Computed values

Task: estimate the r2SCAN+D3(BJ) result for C18H16Cl2N4Pd in P-1 (at 1.5 GPa).
Answer: computed E_g 2.79 eV

Task: estimate the SCAN0 result for BiCsHY in P3m1 (cell parameters taken from CsInBiH).
Answer: computed E_g 3.15 eV

Task: estimate the HSE06 result for CaOSZn in P63mc (-1.5% strain applied along the [11-20] axis).
Answer: computed E_g 4.03 eV
In experiments on unstrained CaOSZn (P63mc), the band gap is 3.7 eV (experimental value quoted from Sambrook et al. 2007).

Task: estimate the HSE12 result for Sr4SnP in P4/mmm.
Answer: computed E_g 0.00 eV